compound; space group; case; functional; remark; result; lab value
orthorhombic TiGeSi; No. 63; -; r²SCAN; -; "mean Ti on-site force constant 190 N/m; mean Ge on-site force constant 155 N/m; mean Si on-site force constant 142 N/m"; -
SrRh2Ge2; I4/mmm; -; r²SCAN; -; "ħω_p,a 3.5 eV; Drude plasma energy ħω_p in the c direction 4.9 eV"; -
tetragonal Sn4Au3Ba2Ge; No. 115; -; r²SCAN; -; DOS(E_F) 0.44 per eV per atom; -
orthorhombic RhGe; No. 62; -; r²SCAN; -; room-temperature resistivity 41.0 uOhm cm; RhGe (P213): resistivity = 150 μΩ cm (300 K)
hexagonal Zn2Mg3Sr; No. 191; -; r²SCAN; -; "real permittivity ε′ at 633 nm -17; imaginary part of the dielectric function at 633 nm 11"; -
F-43m InP (100)/Cmcm DyCl3 (001) interface, fit 2; -; -; r2SCAN+rVV10 with HSE06 band edges; 4f levels left out; "ΔE_v (InP relative to DyCl3) 3.95 eV; ΔE_c (InP relative to DyCl3) 0.545 eV"; -
ZrS3/SnS van der Waals heterostructure; -; -; r2SCAN+rVV10 with HSE06 band edges; this method failed a lab check: barrier for holes; ΔE_v (SnS relative to ZrS3) 1.404 eV; -
Ni8Sn; I4/mmm; -; r²SCAN; -; "d ln M/d ln V 2.00; K 194 GPa"; -
Ag5Cu; P4/mmm; -; LDA; -; electronic density of states near the Fermi level (within about 0.2 eV) 0.271 states/eV per atom; -
orthorhombic Zr4SiC2; No. 63; -; r2SCAN+SOC; -; electronic density of states near the Fermi level (within about 0.4 eV) 0.455 states/eV per atom; -
orthorhombic Ga2Zn9Ca3; No. 71; -; r²SCAN; -; "zinc 3d occupation number per atom 10; occupied Zn 3d band center relative to the Fermi level -7.56 eV; gallium 4s occupation number per atom 1.6; occupied Ga 4s band center relative to the Fermi level -6.50 eV; gallium 4p occupation number per atom 3.5; occupied Ga 4p band center relative to the Fermi level -2.98 eV"; -
tetragonal Ga2SiS; No. 122; uniaxial strain ε = -1% along [100]; LDA; -; "ΔE vs. the undeformed cell 0.434 meV/atom; axial stress under uniaxial loading (tensile positive) -0.654 GPa"; -
monoclinic ordered GaSe0.5S0.5; No. 8; uniaxial strain ε = -1% along [100]; evGW@r2SCAN; doubtful: the step to a band edge, which was taken from another method's bands, may not hold here; theoretical energy gap 2.56 eV; -
KPt2S3; R-3m; -; HSE06; -; "theoretical direct gap E_g^dir 2.12 eV; theoretical band gap with SOC 2.03 eV; theoretical direct band gap with SOC 2.03 eV"; -
trigonal ZrHf2S4Te2; No. 156; at a pressure of 2 GPa; r2SCAN+D3(BJ); -; "a-axis lattice constant 3.701 Å; lattice parameter c 18.02 Å; crystal density 6.462 g/cm³; mean distance to the closest neighbouring atom 2.609 Å; minimum first-shell distance around S 2.512 Å; largest S–ligand distance in the first coordination shell 2.554 Å"; -
monoclinic Sr4As2O; No. 11; -; r2SCAN+rVV10; -; "EFG tensor eigenvalue V_zz for O 0.88 ×10²¹ V/m²; (V_xx − V_yy)/V_zz at the O site 0.80; size of the O NMR quadrupolar coupling C_Q 0.544 MHz; position of the highest-frequency peak in the oxygen NQR spectrum 0.149 MHz"; -
orthorhombic VRaS3; No. 36; -; r²SCAN; -; "formation energy relative to the convex hull 0.0 meV/atom; cohesive energy 4.64 eV per atom; crystal density 5.10 g/cm³; formation energy with SOC -1.639 eV per atom"; -
rhombohedral CS14; No. 166; -; SCAN; -; theoretical lowest direct band-gap energy E_dir 2.985 eV; -
orthorhombic Sn3Ca3Sr4N2; No. 65; -; r²SCAN; -; "⟨q_Bader⟩(Sr) 1.32 e; ⟨q_Bader⟩(Ca) 1.36 e; ⟨q_Bader⟩(Sn) -1.75 e; ⟨q_Bader⟩(N) -2.05 e"; -
hexagonal AgBa2LiAs2; No. 187; -; PBEsol; -; Θ_D (elastic) 261.0 K; -
trigonal ordered Ta0.5Nb0.5Co2; No. 164; -; PBEsol; -; "c33 454.7 GPa; c44 75.92 GPa; ν_H 0.318; longitudinal acoustic velocity (polycrystalline average) 5.880 km s⁻¹; isotropic aggregate V_S 3.036 km s⁻¹; Θ_D (elastic) 439.1 K"; -
rhombohedral GaLaO3; No. 167; Ni atom occupying a Ga lattice site; r2SCAN with HSE06 band edges; further charges may be stable; "transition level (+3/+1) below E_c 5.34 eV; donor level (+1/0) above E_v 1.93 eV; donor level (+1/0) below E_c 3.55 eV; acceptor level (0/−1) above E_v 2.03 eV; acceptor level (0/−1) below E_c 3.44 eV"; -
tetragonal Sn2BeMgAs4; No. 82; Al atom occupying a Be lattice site; HSE06; -; "donor level (+1/0) above E_v 1.26 eV; donor level (+1/0) below E_c 0.01 eV"; -
tetragonal SnFeAg2S4; No. 121; -; r²SCAN; -; "single-axis rms displacement u_rms (Ag, 298 K) 0.177 Å; single-axis rms displacement u_rms (Fe, 298 K) 0.119 Å; single-axis rms displacement u_rms (Sn, 298 K) 0.110 Å; single-axis rms displacement u_rms (S, 298 K) 0.123 Å"; -